First-principles data

B2 AuZn [Pm-3m, No. 221] | PBEsol | cell parameter a 3.128 Å | mass density 14.23 g/cm3 | ⟨dNN⟩ 2.709 Å | shortest Zn–X distance (X in the first shell) 2.709 Å | first-shell Zn bond distance (max.) 2.709 Å [measured: a = 3.152 Å (CsCl type (B2))]
B2 MgAg [Pm-3m], at 5 GPa | PBEsol | cell parameter a 3.219 Å | mass density 6.580 g/cm3 | ⟨dNN⟩ 2.788 Å | shortest Ag–X distance (X in the first shell) 2.788 Å | first-shell Ag bond distance (max.) 2.788 Å | relative volume change -5.822 % [measured: MgAg (beta', Pm-3m) at ambient pressure: density 6.089 g/cm³ (single crystal, 150 K); MgAg (B2, Pm-3m) at ambient pressure: a = 3.32 Å]
ZnSiN2 [R-3m], -0.8% biaxial strain in the (0001) plane | PBEsol | cell parameter a 2.796 Å | lattice parameter c 14.93 Å | mass density 5.989 g/cm3 | ⟨dNN⟩ 1.976 Å | shortest Si–X distance (X in the first shell) 1.905 Å | first-shell Si bond distance (max.) 1.905 Å
tetragonal In2AlN3 [I-4m2, No. 119], ε_[001] = +3.6%, uniaxial | PBEsol | cell parameter a 3.326 Å | lattice parameter c 14.91 Å | mass density 6.012 g/cm3 | ⟨dNN⟩ 2.042 Å | shortest N–X distance (X in the first shell) 1.939 Å | first-shell N bond distance (max.) 2.158 Å
rhombohedral Ca2PI [R-3m, No. 166], under 2 GPa pressure | PBEsol | cell parameter a 4.184 Å | lattice parameter c 21.50 Å | mass density 3.638 g/cm3 | ⟨dNN⟩ 2.906 Å | shortest I–X distance (X in the first shell) 3.261 Å | first-shell I bond distance (max.) 3.261 Å [measured: Ca2PI (R-3m) at ambient pressure: a = 4.31 Å]
C54-titanium disilicide, under 4 GPa pressure | PBEsol | cell parameter a 4.717 Å | b 8.097 Å | lattice parameter c 8.450 Å | mass density 4.282 g/cm3 | ⟨dNN⟩ 2.505 Å | shortest Ti–X distance (X in the first shell) 2.518 Å [measured: TiSi2 (C54, Fddd) at ambient pressure: density 4.126 g/cm³ (X-ray); TiSi2 (Fddd): a = 4.8, b = 8.27, c = 8.55 Å (quoted from Rosenkranz and Frommeyer, on the paper's own axes)]
trigonal MgCdZnTe3 [P3m1, No. 156] | PBE | cell parameter a 4.544 Å | lattice parameter c 11.20 Å | mass density 4.851 g/cm3 | ⟨dNN⟩ 2.759 Å | separation of the closest pair of atoms 2.685 Å
Cd3ZnS2Se2 [Pm], +0.75% uniaxial strain along [010] | PBE | cell parameter a 6.894 Å | b 4.215 Å | lattice parameter c 7.257 Å | mass density 4.920 g/cm3 | ⟨dNN⟩ 2.515 Å | shortest Se–X distance (X in the first shell) 2.496 Å